Computed values

Compound & Symmetry & Case & experiment & Functional & Remark & Result \\
\hline
BiCaO$_3$ & P2$_1$/c & (001)-oriented surface, CaO-terminated, with CaO beneath, from the bulk band edges & - & r2SCAN meta-GGA & - & surface ionization potential (IP) 4.08 eV \\
CuLi$_6$F$_8$ & I4/mmm & - & - & r2SCAN meta-GGA & - & μ_Cu 0.77 Bohr magnetons \\
IrSrKH$_6$ & F-43m & - & - & r2SCAN meta-GGA & - & average net Bader charge per K atom 0.79 e; average net Bader charge per Sr atom 1.58 e; average net Bader charge per Ir atom 0.03 e; average net Bader charge per H atom -0.40 e \\
In$_6$Sr$_2$Ge & P-3m1 & - & - & GGA-PBEsol & - & bulk modulus B 43 GPa \\
amorphous As44In18S38 & - & - & - & r²SCAN+rVV10 & a learned potential made the glass & high-frequency dielectric constant 9.54; static dielectric constant κ 16.6 \\
PdCaSrSi$_3$ & Fmmm & - & - & r2SCAN meta-GGA & - & interband ε$_2$ at 0.5 eV 52; interband ε$_2$ at 0.75 eV 22; interband ε$_2$ at 1 eV 11; interband ε$_2$ at 1.25 eV 8.4; interband ε$_2$ at 1.5 eV 11; interband ε$_2$ at 2 eV 12 \\
TiSrO$_3$ & - & diffusion of interstitial Cu, tetragonal, doubly positive, unpaired electrons: 1 & - & r2SCAN meta-GGA & this method missed its lab check & ΔE$_m$ for three-dimensional migration 1.81 eV \\
Au$_5$Y & P6/mmm & - & - & MACE-MPA-0 (machine-learned potential) & - & lowest zone-centre optic mode frequency (negative when imaginary) -50.42 1/cm \\
Ru$_2$TiTa & P4/mmm & - & - & PET-OMat-S (machine-learned potential) & - & ΔH$_f$ -0.53 eV per atom \\
C$_{18}$H$_{17}$FO$_4$ & P-1 & - & - & r²SCAN+rVV10 & - & average net Bader charge per C atom 0.24 e; average net Bader charge per H atom 0.06 e; average net Bader charge per O atom -1.17 e; average net Bader charge per F atom -0.69 e \\
CrVWO6 & P-31c & - & - & HSE06 hybrid DFT & - & maximum absolute local magnetic moment on Cr (atomic-sphere integration) 2.44 Bohr magnetons; maximum absolute local magnetic moment on V (atomic-sphere integration) 1.59 Bohr magnetons \\
NiBi$_3$Ba$_4$O$_{12}$ & Im-3m & - & - & r²SCAN+U & - & average Bader volume of Ba 23.1 Å³; average Bader volume of Bi 12.5 Å³; average Bader volume of Ni 9.4 Å³; average Bader volume of O 13.8 Å³ \\
Zn5TeSe4 & R3m & - & - & r2SCAN meta-GGA & - & highest polar LO phonon frequency 243 1/cm \\
PaZnF$_6$ & Fm-3m & - & - & r2SCAN meta-GGA & - & CBM effective mass 3.70 m_0 \\
Si (111) with an Ag$_3$Sn overlayer & - & - & - & r2SCAN meta-GGA & - & interface energy 0.64 J/m² \\
GaNi$_5$Sb & P4/mmm & - & - & r2SCAN meta-GGA & - & average Bader volume of Ni 11.9 Å³; average Bader volume of Ga 11.0 Å³; average Bader volume of Sb 19.9 Å³ \\
tetragonal Rb$_{3}$KTe$_{2}$ & P$\bar{4}$m2 & - & - & r²SCAN+rVV10 shifted to the HSE06 gap & - & n(0) 1.87; optical dielectric constant 3.49; refractive index n (λ = 589 nm) 1.99; double refraction at long wavelengths 0.000; birefringence Δn at 589 nm 0.001; V$_d$ 8.6 \\
V$_2$Cu$_2$O$_7$ & Fdd2 & V 2p core level, reference: vanadium, in space group 229 & - & r2SCAN meta-GGA & - & electron binding energy with the valence band edge E$_v$ taken as zero 514.53 eV; BE shift 2.43 eV; ΔBE (initial-state contribution) 0.94 eV; final-state screening contribution to the chemical shift 1.49 eV \\
Ni$_5$Mn & Cmmm & +3.38% shear, axes [100] and [010] & - & PBEsol+DMFT & - & calculated E$_g$ 0.00 eV \\
stannite-type SnCdCu$_2$Te$_4$ & - & point defect In$_\text{Cd}$, growth conditions most conducive to defect formation & - & r²SCAN+rVV10 with HSE06 band edges & - & formation energy with the Fermi level at midgap 0.31 eV \\
Nb$_5$TaN$_6$ & R3 & - & - & GGA-PBEsol & - & ΔH$_f$ -0.93 eV per atom \\
Al$_4$NiThSi$_2$ & P4/mmm & - & - & r2SCAN meta-GGA & - & ħω_p 4.57 eV; root mean square (RMS) electron velocity on the Fermi surface 5.49 ×10⁵ m/s; ρ$_{0λ}$ product 13.6 ×10⁻¹⁶ Ω m²; lowest plasma frequency ω$_p$ 4.04 eV; largest principal value of ω$_p$ 5.49 eV; ρλ product along the best axis 9.47 ×10⁻¹⁶ Ω m² \\
A-La$_2$O$_3$ & - & point defect N$_\text{O}$ & - & the study of a defect (r²SCAN, against HSE06's band edges) & - & energy of formation of the defect with the Fermi energy at the gap centre, in the growth limit that favours it 1.01 eV \\
CsIO3 & R3m & on the r2SCAN structure & band gap = 4.2 eV (powder) & G0W0 from HSE06 & - & calculated minimum direct band gap 5.85 eV \\
c-BN (110) with a ScGa overlayer & - & - & - & r2SCAN meta-GGA & - & interface energy 2.00 J/m² \\
Mn3Al5 & I4/mmm & - & - & r2SCAN meta-GGA & - & unscreened free-carrier plasma energy ħω_p 3.60 eV; lowest principal unscreened plasma frequency 3.47 eV; position of the lowest plasmon resonance 17.42 eV; total solar absorptance of an opaque surface 42 %; luminous transmittance of a 10 nm thick film 18 %; spectral extent of optical hyperbolicity 0.00 eV \\
VSnO$_4$ & Cmmm & - & - & r²SCAN+U & - & maximum phonon wavenumber 809 1/cm; highest zone-centre LO frequency 795 1/cm; average phonon frequency 393 1/cm; Debye temperature from the mean phonon frequency 755 K; maximum phonon gap width Δω$_{max}$ 0 1/cm; zero-point energy correction 73.2 meV per atom \\
C$_{13}$H$_{19}$ClINO & P-1 & - & - & r²SCAN+rVV10 & - & ΔH$_f$ -0.19 eV per atom \\
TaLaBa$_2$O$_6$ & C2/m & +1% strain along [100], no Poisson relaxation & - & r2SCAN meta-GGA & - & mean NN distance 2.186 Å; min. La–1NN distance 2.385 Å; distance from lanthanum to the furthest atom in its first coordination sphere 2.409 Å \\
AgCu$_3$ & P6$_3$/mmc & - & - & r2SCAN meta-GGA & - & interband ε$_2$ at 0.5 eV 11; interband ε$_2$ at 0.75 eV 3.2; interband ε$_2$ at 1 eV 1.6; interband ε$_2$ at 1.25 eV 2.1; interband ε$_2$ at 1.5 eV 6.9; interband ε$_2$ at 2 eV 10 \\
WBi$_2$O$_6$ & C2/m & (001)-oriented surface, Bi-terminated, with O beneath, from the bulk band edges & - & HSE06 hybrid DFT & - & surface ionization potential (IP) 6.10 eV \\
NH$_4$Be$_2$BO$_3$F$_2$ & R3 & - & - & r²SCAN+rVV10 and r²SCAN & - & phonon frequency ω of the mode with the highest Raman intensity 3298 1/cm; percentage contribution of the strongest mode to the total integrated Raman intensity 28; scattering efficiency of the most intense Raman band 27 ×10⁻⁹ per cm per sr; total Raman efficiency S$_{tot}$ 96 ×10⁻⁹ per cm per sr; Tr(ε$_∞$)/3 2.23 \\